| crystal | space group | system | theory | remark | result | expt. |
|---|---|---|---|---|---|---|
| YRh3SiB | P-6m2, #187 | - | r2SCAN | - | unscreened Drude plasma energy 4.89 eV; lowest bare plasma energy over all polarisations 2.84 eV; energy of the lowest-lying plasmon 18.61 eV; quasi-static Q_LSPR (−ε1/ε2) at 633 nm 0.05; solar absorptance at zero transmittance 38 %; visible transmittance T_vis at a film thickness of 10 nm 27 % | - |
| C13H12AgN3O3 | P-1, #2 | - | r²SCAN+rVV10 shifted to the HSE06 gap | - | direct absorption edge (α = 1 μm⁻¹) 3.28 eV; theoretical absorption onset relative to the band gap 0.07 eV; direct absorption edge (α = 10 μm⁻¹) 4.36 eV; direct-transition absorption coefficient α(589 nm) 0.00 per μm; ideal PCE at 0.5 μm absorber thickness (direct transitions only) 1.9 % | - |
| L-Mg2NF | - | +1% biaxial strain in the (110) plane | PET-OMat-S (machine-learned potential) | - | volume 11.5 A^3/atom | unstrained Mg2NF (I41/amd): volume 11.00 Å³/atom (diffraction) |
| Rb7Au5O2 | Immm | - | r2SCAN | - | Au–O nearest-neighbor distance 2.01 Å; Rb–O nearest-neighbor distance 2.66 Å; Rb–Au nearest-neighbor distance 3.45 Å | - |
| Cr3Pt2Au3 | Cmmm | - | PBEsol | not the ground state; doubtful: it relaxed to a cell whose proportions differ from the given one's by over 8% | DOS near EF (about ±0.4 eV) 1.023 states/eV per atom; spin polarisation of the electronic states near the Fermi level 48.43 %; G_VRH 55.66 GPa; E_Hill 149.5 GPa; max. Γ phonon freq. (computed cell) 244.4 cm-1; largest on-site spin moment 3.399 Bohr magnetons | - |
| rock-salt LaTe | - | - | HSE06 | - | volume 33.6 A^3/atom | volume 33.32 Å³/atom (diffraction) |
| Na3CeSb2S6 | C2/m, #12 | - | r2SCAN | - | electron effective mass m* 1.80 m0 | - |
| Ca5La | P-62m, #189 | - | r2SCAN | - | electronic density of states at the Fermi level N(EF) 0.80 per eV per atom | - |
| GdBiO4 | C2/c, #15 | Sn_Bi, 1 in 4 | HSE06 | - | theoretical largest spacing between adjacent energy levels near the Fermi level 1.868 eV; theoretical energy gap between occupied and unoccupied states 0.311 eV; net spin magnetization integrated over the cell 27 Bohr magnetons; largest on-site spin moment 6.947 Bohr magnetons | - |
| Ca4Zn3FeSi8O24 | P1, #1 | - | r²SCAN+U | - | E above hull 8 meV per atom; mass per unit volume 3.80 g cm⁻³ | - |
| InAlSe2 | I4/mcm | - | r²SCAN + SOC | The undoped crystal's own electrons and holes change the coefficient by 10 μV/K or more up to 10²¹ per cm³ at 300 K, up to 10²¹ at 600 K and up to 10²¹ at 900 K, and the second set's often at heavier doping and lower temperature too. Those values, of which some even have their sign reversed, hang on the overlap, and on giving electrons and holes the same relaxation time. r2SCAN can close a real gap. HSE06 gives these bands no gap | intrinsic a-axis conductivity per unit relaxation time (σa/τ) at room temperature 21 ×10¹⁸ per Ω m s; intrinsic a-axis conductivity per unit relaxation time (σa/τ) at T = 600 K 21 ×10¹⁸ per Ω m s; intrinsic a-axis conductivity per unit relaxation time (σa/τ) at T = 900 K 23 ×10¹⁸ per Ω m s; ratio of c-axis electrical conductivity to relaxation time at room temperature without doping 100 ×10¹⁸ per Ω m s; ratio of c-axis electrical conductivity to relaxation time at 600 K without doping 110 ×10¹⁸ per Ω m s; ratio of c-axis electrical conductivity to relaxation time at 900 K without doping 110 ×10¹⁸ per Ω m s | - |
| Er2Fe14Co3 | R-3m | double counting: fixed, kelvin: 600 | PBEsol+DMFT at 600 K with a fixed double counting, paramagnetic | 4f levels left out; 4f moments left out | PM-state E_gap (DMFT) 0.0 eV; effective mass enhancement from dynamical mean-field theory 3.31; γ_DMFT per f.u. 429.9 mJ/(mol K²); largest dynamically screened local magnetic moment along a single axis in the paramagnetic phase (DMFT) 1.98 Bohr magnetons; highest DMFT-calculated instantaneous local moment along the quantization axis 2.48 Bohr magnetons | - |
| ordered BaTe0.5Se0.5 | P4/mmm, #123 | - | r²SCAN + SOC | - | spin splitting of the valence band 0.00 meV; valence-band spin-splitting constant 0.00 eV Å; spin splitting of the conduction band 0.00 meV; conduction-band spin-splitting coefficient α 0.00 eV Å | - |
| YHgTc2O8 | P-3m1 | - | r²SCAN+rVV10 | - | formation energy per atom -1.81 eV per atom | - |
| LaZn11 | I4_1/amd, #141 | - | r2SCAN | - | reflectivity at 450 nm 68 %; reflectivity at 550 nm 71 %; reflectivity at 633 nm 70 %; reflectivity at 650 nm 69 % | - |
| wollastonite-1A (CaSiO3) | - | La_Ca, site 2i at 0.26 0.43 0.7, in the growth that favours it most | r²SCAN with HSE06 band edges | further charges may be stable | formation energy with the Fermi level at midgap -0.54 eV | - |
| A15 Nb3Sn | Pm-3n | - | r2SCAN | - | mass per unit volume 8.857 g cm⁻³; ⟨dNN⟩ 2.729 Å; unit-cell edge length a 5.302 Å; Sn–neighbour distance averaged over the 12 closest atoms 2.964 Å | density 8.95 g/cm³ (Cr3Si type), a = 5.293 Å (A15, 298 K) |
| AsP3 | R3m, #160 | - | r²SCAN+rVV10 shifted to the HSE06 gap | - | refractive index extrapolated to infinite wavelength 3.02; optical dielectric constant 9.14; n(589 nm) 3.47; birefringence in the long-wavelength limit 0.634; birefringence at 589 nm 0.694; direct absorption edge (α = 1 μm⁻¹) 2.07 eV | - |
| Au8Cu4Bi | C2/m | neutral Au vacancy (site 2 of 4), 26-atom cell, from the pure elements | vdW-DF-C09 | doubtful: it includes the strain energy of another functional's geometry | E_form 1.41 eV | - |
| Ca3Au4Zn7 | C2/m, #12 | - | r2SCAN | - | elastic modulus c46 -4.9 GPa | - |
| LaSi3N5 | P2_12_12_1, #19 | at 600 K | r2SCAN | - | third-order anharmonic force in classically sampled thermal configurations as a percent of the harmonic force 17; percentage share of four-phonon interactions in the scattering of heat-conducting phonons 8; percentage of lattice thermal conductivity from wave-like tunnelling 21 | - |
| Tl2CuHgCl6 | C2/m, #12 | - | r²SCAN+U+rVV10 | - | E above hull 16 meV per atom; mass per unit volume 5.58 g cm⁻³; E_form (SOC) -0.888 eV per atom | - |
| NaCl-type HoN(100)/trirutile MgSb2O6(100) interface | - | - | r²SCAN+rVV10 | - | ideal work of separation 1.42 J/m²; d_min (film–substrate) 2.18 Å; interface dipole potential step ΔV -4.00 eV | - |
| Ca2Pd2Ge | Fdd2, #43 | - | r2SCAN | - | mean atoms-in-molecules (AIM) charge on Ca 1.38 e; mean atoms-in-molecules (AIM) charge on Pd -1.08 e; mean atoms-in-molecules (AIM) charge on Ge -0.60 e | - |